DFT results

- Ti3Fe3Ir3InGa2 (Imm2): MACE-MPA-0 (machine-learned potential) V/N 14.2 Å³/atom
- LiB (P63/mmc), (21-30) surface: DFT (r2SCAN) γ$_{surf}$ 0.88 J m⁻²
- KAg2PSe4 (I-42m, no. 121), at the lattice parameters of KAg2PS4: PET-OMat-S+D3(BJ) (machine-learned potential) min. optical phonon freq. at Γ (imag. as negative) -39.67 cm-1
- NaZn$_3$H$_2$As$_3$O$_{12}$ (C2/c): hybrid DFT (HSE06) calculated minimum vertical gap between the valence and conduction bands 4.81 eV, bandgap calculated with spin–orbit coupling (SOC) 4.61 eV
- C$_2$H$_{18}$CoN$_2$O$_{12}$S$_2$ (P$\bar{1}$): r2SCAN+U+rVV10 E$_{hull}$ 50 meV atom⁻¹, volumetric mass density 2.09 g cm⁻³
- Na2CoAgH6 (P-3m1): DFT (r2SCAN) E$_{hull}$ 32 meV atom⁻¹, cohesive energy 2.55 eV/atom, volumetric mass density 3.25 g cm⁻³
- SnBi$_2$AgSe$_4$ (P2/m): r2SCAN+rVV10 lightness (L*) 81, CIELAB a* -1, b* (CIELAB color) -3, C* (CIELAB color) 3
- Zn$_8$PtIr$_2$ (Cmmm): DFT (r2SCAN) ε$_1$ at 633 nm -8.8, ε″(633 nm) 18
- SnCa$_2$O$_4$ (Pbam): MN15-L calculated direct band gap 3.419 eV; vs measured: band gap 5.05 eV
- RuSc$_3$B$_7$ (Cmcm): DFT (r2SCAN) lightness (L*) 72, CIELAB a* 0.00, b* (CIELAB color) 0.00, C* (CIELAB color) 1
- Ga$_3$Pt$_7$ (C2/m): DFT (r2SCAN) ħω_p (intraband, unscreened) 3.15 eV, smallest principal value of unscreened ħω_p 2.61 eV, first (lowest) plasmon energy 20.91 eV, opaque-surface solar absorptance α$_{sol}$ 40 %, daylight transmittance of a 10 nm film 18 %, hyperbolic window width 0.00 eV
- antifluorite Na$_2$Se: DFT (PBEsol) V/N 26.0 Å³/atom; vs measured: volume 26.31 Å³/atom (diffraction)
- C$_{12}$H$_{26}$Br$_2$N$_2$O$_2$ (P$\bar{1}$): hybrid DFT (HSE06) calculated bandgap 6.40 eV
- amorphous O-Ge (33.3 at.% Ge, balance O), F substitutional on O, mean over sites: DFT (r2SCAN) (remark: the same calculation in HSE06 failed its lab check; a learned potential made the glass) (0/1+) CTL above the VBM 2.96 eV, acceptor ionization energy (1−/0) 2.73 eV, (1−/1+) CTL above the VBM 2.85 eV
- MoVPtSe$_6$, neutral Se vacancy (next to 2 Mo and 1 Pt) in a sheet, 27-atom cell, from the pure elements: PET-MAD-S 1.6 (machine-learned potential) formation energy 1.35 eV
- NaCaAlF6 (P321), holes: HSE06 + SOC (remark: The holes are so heavy that they may hop rather than move in bands, which the calculation assumes) 900 K Seebeck coefficient when doped to 1e+18 carriers per cubic centimeter 946 μV K⁻¹, 900 K Seebeck coefficient when doped to 1e+19 carriers per cubic centimeter 747 μV K⁻¹, 900 K Seebeck coefficient when doped to 1e+20 carriers per cubic centimeter 549 μV K⁻¹, 900 K Seebeck coefficient when doped to 1e+21 carriers per cubic centimeter 352 μV K⁻¹
- I-42d MgSiAs2(101) on I-42d AgInS2(101), fit 2: r2SCAN+rVV10 with HSE06 band edges (remark: this method missed its lab check) ΔE$_v$ (MgSiAs$_2$ relative to AgInS$_2$) 0.00 eV, ΔE$_c$ (MgSiAs$_2$ relative to AgInS$_2$) 0.30 eV
- Ni2SnGe (Pbcm): DFT (r2SCAN) Ni 3d projected DOS at the Fermi level (states/eV per Ni atom) 0.53, Sn 5s projected DOS at the Fermi level (states/eV per Sn atom) 0.074, Sn 5p projected DOS at the Fermi level (states/eV per Sn atom) 0.31, Ge 4s projected DOS at the Fermi level (states/eV per Ge atom) 0.043, Ge 4p projected DOS at the Fermi level (states/eV per Ge atom) 0.37
- Gd$_2$NBr$_3$ (P$\bar{1}$): r2SCAN+rVV10 m$_e$* (DOS) 5.5 m_e, effective conduction band density of states (300 K) 3.3e+20 cm^-3, spacing of the two lowest conduction bands in the spin channel of the CBM 0.00 eV, absolute energy difference between the majority- and minority-spin conduction band edges 0.03 eV, effective mass of holes 2.8 m_e, m*$_{DOS}$,h 4.4 m_e
- Sn(100) on a Ta$_2$C(0001) (anti-CdI2 type) substrate: r2SCAN+rVV10 separation work 3.16 J m⁻², work of adhesion (capped at twice the metal surface energy) 1.19 J m⁻², wetting angle 0 °, interface distance d$_{int}$ 2.41 Å
- Sr(NH2)2 (P21/c): r2SCAN shifted to the HSE06 gap long-wavelength refractive index 1.62, high-frequency dielectric constant 2.63, refractive index at a wavelength of 589 nm 1.64, optical anisotropy Δn in the long-wavelength limit 0.017, optical birefringence at 589 nm 0.017, Abbe coefficient 37
- cryolite-type AlNa$_3$H$_6$: DFT (r2SCAN) averaged Na self-IFC 40 N/m, averaged Al self-IFC 222 N/m, averaged H self-IFC 63 N/m
- GdLiCl$_4$ (I4$_1$/a), temperature: 300: Boltzmann equation in the hybrid HSE06 mean relative phonon linewidth at 300 K (BTE, HSE06) 4.78 %, ratio of coherences' conductivity κ$_C$ to total lattice thermal conductivity at 300 K (Boltzmann equation, HSE06) 17.71 %
- Al$_2$Ni$_2$Ba (P4/nmm): DFT (r2SCAN) density of states at the Fermi level 0.57 per eV per atom